{"compound": "C", "space_group": "Fd-3m", "method": "vdW-DF3-opt2", "zone-center transverse-optic mode frequency ω_TO [cm-1]": 1298, "ν_LO(Γ) [cm-1]": 1298, "measured": "zone-centre TO phonon = 1282 cm⁻¹ (diamond, 298 K, isotopically enriched 13C, degenerate TO/LO, approximate), zone-centre LO phonon = 1333 cm⁻¹ (diamond, 300 K)"}
{"compound": "KCuGaF6", "space_group": "Pnma", "method": "r2SCAN+U", "mean atomic volume [Å³/atom]": 13, "measured": "KCuGaF6 (P21/c): volume = 13.52 Å³/atom (diffraction)"}